According to r2SCAN, Sr2YTaO6 (strontium yttrium tantalate) in I4/m, no. 87 (remark: has imaginary modes; without LO-TO splitting) has a highest optical phonon frequency at Γ of 824 1/cm.
At the PBEsol level, TlSbF6 (thallium(I) hexafluoroantimonate) in C2/m, no. 12 (remark: without LO-TO splitting) shows a highest optical phonon frequency at Γ of 598 1/cm.
At the PBEsol level, ordered In0.4Al0.6P0.2As0.8 in I-4m2, no. 119 (shear strain of +1.2% between the [001] and [100] directions) (remark: without LO-TO splitting) shows a highest optical phonon frequency at Γ of 402 1/cm.
At the r2SCAN level, cubic calcium titanium trioxide in Pm-3m, no. 221 (remark: without LO-TO splitting) shows a highest optical phonon frequency at Γ of 589 1/cm.
According to HSE06, RuZr2Si2 in Immm, no. 71 (remark: without LO-TO splitting) has a highest optical phonon frequency at Γ of 441 1/cm.
According to Stillinger-Weber (force field), 8H-zinc(II) sulfide (-1.2% biaxial strain parallel to (10-10)) (remark: without LO-TO splitting) has a highest optical phonon frequency at Γ of 478 1/cm. Experimentally, unstrained ZnS (F-43m) has a highest zone-centre phonon of 277.5 cm⁻¹ (16 K, Raman scattering).
At the HSE06 level, AlIrFeTa in F-43m, no. 216 (remark: without LO-TO splitting) shows a highest optical phonon frequency at Γ of 301 1/cm.
According to PET-OMat-S (machine-learned potential), Ni8W in I4/mmm, no. 139 (remark: without LO-TO splitting) has a highest optical phonon frequency at Γ of 287 1/cm.
At the PET-OMAD-S (machine-learned potential) level, hcp elemental ruthenium in P63/mmc, no. 194 ([11-20] axis strained uniaxially by -1.5%) (remark: without LO-TO splitting) shows a highest optical phonon frequency at Γ of 252 1/cm.
At the PBEsol level, ZnCuNiLa in R3m, no. 160 (remark: without LO-TO splitting) shows a highest optical phonon frequency at Γ of 232 1/cm.
At the AM05 level, CuSnF6 in P-1 (remark: doubtful; without LO-TO splitting) shows a highest optical phonon frequency at Γ of 542 1/cm.
At the MACE-MPA-0 (machine-learned potential) level, VHfWO6 in P2, no. 3 (remark: doubtful: it relaxed to a cell whose proportions differ from the given one's by over 8%; without LO-TO splitting) shows a highest optical phonon frequency at Γ of 943 1/cm.
At the PBEsol level, BaSiO3 in R-3m (-4.5% uniaxial strain along [1-100]) (remark: without LO-TO splitting) shows a highest optical phonon frequency at Γ of 817 1/cm.
At the r2SCAN level, BaSb2O6 (barium metaantimonate) in P4/mmm, no. 123 (remark: without LO-TO splitting) shows a highest optical phonon frequency at Γ of 921 1/cm.
According to r²SCAN+U, MnCuTeO6 in P42nm, no. 102 (remark: without LO-TO splitting) has a highest optical phonon frequency at Γ of 698 1/cm.
According to HSE06, α-IrV ([010] axis strained uniaxially by +2.4%) (remark: without LO-TO splitting) has a highest optical phonon frequency at Γ of 391 1/cm.
At the r2SCAN level, CsPtS2O8 in P-1, no. 2 (remark: without LO-TO splitting) shows a highest optical phonon frequency at Γ of 1298 1/cm.
According to PBEsol, TiIr3 in P63/mmc (remark: without LO-TO splitting) has a highest optical phonon frequency at Γ of 236 1/cm.
According to r2SCAN, KHC3O2 in P21/c, no. 14 (remark: without LO-TO splitting) has a highest optical phonon frequency at Γ of 3121 1/cm.
According to r²SCAN+U, Sr4MoO6 in C2/c (remark: without LO-TO splitting) has a highest optical phonon frequency at Γ of 609 1/cm.
According to LDA, stannite Cu2HgGeTe4 in I-42m (remark: without LO-TO splitting) has a highest optical phonon frequency at Γ of 222 1/cm.
According to PBEsol, KMgPCl6 in P312 (remark: without LO-TO splitting) has a highest optical phonon frequency at Γ of 371 1/cm.
According to r2SCAN, GaIn3LuN5 in R3m, no. 160 (remark: without LO-TO splitting) has a highest optical phonon frequency at Γ of 672 1/cm.
According to PET-MAD-S 1.6 (machine-learned potential), ordered HgSn0.5Ge0.5P2 in I-4, no. 82 (remark: without LO-TO splitting) has a highest optical phonon frequency at Γ of 350 1/cm.
At the r2SCAN level, CoFe2 in I4/mmm, no. 139 (remark: without LO-TO splitting) shows a highest optical phonon frequency at Γ of 328 1/cm.
According to MACE-MPA-0 (machine-learned potential), NiRuMo2 in P4/mmm, no. 123 (remark: without LO-TO splitting) has a highest optical phonon frequency at Γ of 185 1/cm.
According to r2SCAN, Rb3AsO4 (trirubidium arsenate) in Pnma, no. 62 (remark: without LO-TO splitting) has a highest optical phonon frequency at Γ of 819 1/cm.
At the HSE06 level, Ga2ZrLuLa in I-4m2, no. 119 (at 8 gigapascals) (remark: without LO-TO splitting) shows a highest optical phonon frequency at Γ of 249 1/cm.
At the PBEsol level, AlBiO2S in P4mm, no. 99 (remark: without LO-TO splitting) shows a highest optical phonon frequency at Γ of 572 1/cm.
At the BLYP level, AuO in P42/mmc, no. 131 (remark: without LO-TO splitting) shows a highest optical phonon frequency at Γ of 386 1/cm.
At the rVV10 level, AuAgS in P21/m, no. 11 (+2% biaxial strain parallel to (100)) (remark: without LO-TO splitting) shows a highest optical phonon frequency at Γ of 292 1/cm.
According to r2SCAN, Sc2O3 (scandium(III) oxide) in R-3c, no. 167 (remark: without LO-TO splitting) has a highest optical phonon frequency at Γ of 649 1/cm. In the lab, Sc2O3 (Ia-3) shows a highest zone-centre phonon of 669 cm⁻¹ (powder, Raman).